Calculated properties

With DFT (PBEsol), we obtain for vacancy-ordered double perovskite rubidium hexabromopalladate (Fm-3m) a softest optical mode frequency at q = 0 (negative if unstable) of 24.20 cm-1.
With r²SCAN+U, we obtain for KCoO2 (P4/nmm) a mass density of 3.78 g/cm³ and a formation energy with respect to competing phases of -45 meV atom⁻¹. Measurements on it find a density of 3.65 g/cm³ (tetragonal, powder, directly measured, not X-ray density).
With HSE06@PBE, we obtain for a two-dimensional (2D) nanosheet of t-barium tetrafluorostannate (1 layer) a surface ionization potential (IP) of 6.38 eV.
With DFT (PBEsol), we obtain for hcp titanium (-1.5% biaxial strain in the (0001) plane) a DOS within ~0.2 eV of E_F of 1.058 states/eV per atom, an average band velocity magnitude at E_F of 2.747 10⁵ m/s, a polarization-averaged intraband plasma energy of 3.874 eV, a ħω_p,ab of 3.763 eV, a c-axis Drude plasma frequency of 4.087 eV and a bulk resistivity × MFP, directional mean of 11.66 10⁻¹⁶ Ω m². In experiments on unstrained Ti (P63/mmc), the plasma energy is 2.52 eV (Drude fit by eye to infrared optical constants).